Computed values

| formula | symmetry | case | functional | remark | result | experimental value |
|---|---|---|---|---|---|---|
| Y2SiS | P4/mmm | - | DFT (LDA) | - | Debye temperature derived from elastic moduli 415.1 K | - |
| ZnSb (100) (Pbca)/Ga2AsP (001) (P-4m2) [zincblende (100)] junction | - | - | r²SCAN+rVV10 | - | ideal work of separation (W_sep) 0.83 J m⁻²; minimum distance across the interface d_min 2.37 Å; interface dipole (ID) 0.41 eV | - |
| Pt4In3Sn | #69 | lattice fixed to that of Pt4In3Ga | DFT (r2SCAN) | - | compression modulus 198 GPa | - |
| Hf3NbC4 | #65 | - | DFT (r2SCAN) | - | unscreened Drude ħω_p 5.27 eV; smallest principal value of unscreened ħω_p 5.19 eV; ħω of the lowest plasmon 17.23 eV; solar absorptivity of the opaque material 53 %; T_lum (film thickness 10 nm) 34 %; hyperbolic spectral bandwidth Δ(ħω) 0.00 eV | - |
| ordered Cs0.5K0.5BH4 | #166 | - | hybrid DFT (HSE06) | - | theoretical Eg 7.0 eV | - |
| Ca2CrSbO6 | #14 | - | r²SCAN+U | - | E above hull 0.0 meV/atom; density 5.06 g/cm³; formation enthalpy with spin-orbit coupling -2.634 eV per atom | - |
| 2H-MoTe2 | - | - | rev-vdW-DF2 | - | lowest Γ-point phonon frequency excluding acoustic modes (imaginary reported as negative) 24.75 1/cm; average lattice thermal conductivity at room temperature 15.88 W/m·K; in-plane (⊥ c) lattice thermal conductivity at room temperature 22.54 W/m·K; κl,avg (300 K, no isotope scattering) 16.86 W/m·K | thermal conductivity 19 W/(m K) (single crystal, in the basal plane, 300 K, beam-offset TDTR) |
| PrAgOSe | #129 | - | DFT (r2SCAN) | - | enthalpy of formation -2.1 eV per atom | - |
| MgOs3B4 | #63 | - | HSE06 + spin-orbit coupling | - | intrinsic Seebeck coefficient along the c axis at room temperature 0 μV/K; intrinsic Seebeck coefficient along the c axis at 600 K -4 μV/K; intrinsic Seebeck coefficient along the c axis at 900 K -5 μV/K | - |
| B6As | R-3m | - | hybrid DFT (HSE06) | - | theoretical minimum direct band gap 3.55 eV | B6As (R-3m): smallest direct gap 3.46 eV (film, room-temperature spectroscopic ellipsometry) |
| K2PbCd2Te4 | C2/m | - | TASK | - | theoretical Eg 1.9 eV | - |
| Sr3WN4 | #31 | - | DFT (r2SCAN) | - | strongest IR peak position 656 1/cm; IIR of the strongest band 1953 km/mol; total infrared absorption intensity 7243 km/mol; max. polar LO freq. 886 1/cm | - |
| CsNa3PbO4 | #2 | - | DFT (r2SCAN) | - | first-neighbor distance r(Pb–O) 2.07 Å; first-neighbor distance r(Na–O) 2.24 Å; first-neighbor distance r(Cs–O) 3.08 Å | - |
| RbZnBrCl2 | #11 | - | r²SCAN+rVV10 | - | theoretical minimum direct band gap 4.71 eV | - |
| Bi2RuO6 | #12 | - | DFT (r2SCAN) | without LO-TO splitting | highest-frequency Γ mode without LO–TO splitting 795 1/cm | - |
| TlMnNpS4 | #11 | - | DFT (r2SCAN) | - | μ_0M_s 0.48 T; spin polarisation P(EF) 100 % | - |
| TaCoCuAl | #216 | - | DFT (r2SCAN) | - | enthalpy of formation -0.3 eV per atom | - |
| W2VSnS8 | #44 | - | r²SCAN+D3(BJ) | - | total magnetic moment per atom 0.1 Bohr magnetons per atom | - |
| Rb2Sm2PaTe6 | #12 | - | r²SCAN+rVV10 | 4f levels left out | theoretical Eg 0.8 eV | - |
| Ca12Ag6Al | #204 | - | DFT (r2SCAN) | - | number of electrons per f.u. not assigned to any atom 0.30 | - |
| Na3Pb2NbS6 | C2/m | - | DFT (r2SCAN) | - | electron occupation of the 6s subshell per lead atom 1.9; DOS-weighted average of E − E_VBM over occupied Pb 6s states -7.04 eV; electron occupation of the 6p subshell per lead atom 1.6; electron occupation of the 4d subshell per niobium atom 3.7; electron occupation of the 3p subshell per sulfur atom 4.8; DOS-weighted average of E − E_VBM over occupied S 3p states -2.66 eV | - |
| In2(CN2)3 | R-3c | interstitial In, in equilibrium with the phases into which the crystal would decompose | r²SCAN with HSE06 band edges | further charges may be stable | defect formation energy E^f for a mid-gap Fermi level 0.61 eV | - |
| Ba2ZnF6 | #139 | - | DFT (r2SCAN) | has imaginary modes | lowest phonon frequency ω_min (imaginary shown as negative) -81 1/cm; frequency of the highest phonon mode 502 1/cm; highest zone-center longitudinal optical phonon frequency 502 1/cm | - |
| C10H6Cd2O10 | #15 | - | r²SCAN+rVV10 | - | V/N 10 Å³ per atom | volume 10.29 Å³/atom (293 K, diffraction) |
| beta-Zn2P2O7 | #12 | zinc self-interstitial (Zn(i)), under the most favorable growth conditions for the defect | r²SCAN with HSE06 band edges | further charges may be stable | energy of formation for net charge +2 with the electron chemical potential at the VBM -4.40 eV; energy of formation for net charge 0 with the electron chemical potential at the VBM 4.25 eV | - |
| NiNp3O10 | #2 | - | r²SCAN+U | - | mean atoms-in-molecules (AIM) charge on Ni 1.45 e; mean atoms-in-molecules (AIM) charge on Np 2.89 e; mean atoms-in-molecules (AIM) charge on O -1.01 e | - |
| ordered AlAs0.2Sb0.8 | #160 | (0001) in-plane biaxial strain of -1.6% | PET-MAD-S 1.6 (machine-learned potential) | - | average lattice thermal conductivity at room temperature 30.55 W/m·K; in-plane (⊥ c) lattice thermal conductivity at room temperature 33.12 W/m·K; κl,avg (300 K, no isotope scattering) 31.08 W/m·K | - |
| P4/mmm FePt(100) on Fddd Sc2S3(001) | - | - | r²SCAN+rVV10 | this method failed a lab check: work of separation | ideal work of separation (W_sep) 1.72 J m⁻² | - |
| LaAgOTe | #129 | at 300 kelvin | DFT (r2SCAN) | - | lattice thermal conductivity κL of an individual 100 nm crystallite along the a axis 1.6 W/m·K; grain-interior phonon thermal conductivity parallel to b at 100 nm grain size 1.6 W/m·K; lattice thermal conductivity along the c axis within a single 100 nm grain 0.46 W/m·K | - |
| Ba5Sr4 | I4/mmm | (100) surface, ending in Sr over 2 Ba and BaSr2 | DFT (r2SCAN) | - | outward shift δz of outer Sr atoms with respect to mid-slab -0.20 Å | - |
| RuGa2 (001) (Fddd)/InP (111)B (F-43m) junction | - | - | r²SCAN+rVV10 | - | ideal work of separation (W_sep) 1.87 J m⁻²; minimum distance across the interface d_min 2.41 Å; interface dipole (ID) -0.923 eV | - |
| ordered Ga0.625Al0.375Te0.125Se0.875 | #156 | (0001) in-plane biaxial strain of -2.25% | HSE06+D3 | - | unit cell dimension a 3.707 Å; unit-cell edge length c 33.76 Å; density 4.587 g/cm³; ⟨dNN⟩ 2.449 Å; shortest Te–X distance (X in the first shell) 2.576 Å; longest Te–neighbour distance in the first coordination sphere 2.576 Å | - |